Computed values

hexagonal KSbSn [P63mc] by GGA-PBEsol → volumetric mass density 4.319 g/cc, mean nearest-neighbor separation 3.107 angstrom, cell parameter a 4.365 angstrom, lattice parameter c 13.03 angstrom, average Sb-site bond length (3 nearest neighbors) 2.899 angstrom [expt.: a = 4.35, c = 13.141 Å (diffraction)]
tetragonal Cu6LiPt [P4/mmm] by r²SCAN → phonon-limited resistivity at 300 K along the most conductive direction (r2SCAN) 3.80 uOhm cm, r2SCAN electrical resistivity anisotropy ratio (max/min) 1.23, resistivity due to phonon scattering at 77 K, calculated with Ziman's formula 0.62 uOhm cm, r2SCAN relative temperature coefficient of the electron-phonon resistivity, d(ln ρ)/dT, at 300 K 0.368 % per K, Drude relaxation time at 300 K (r2SCAN) 33.7 fs, r2SCAN plasma frequency 5.99 eV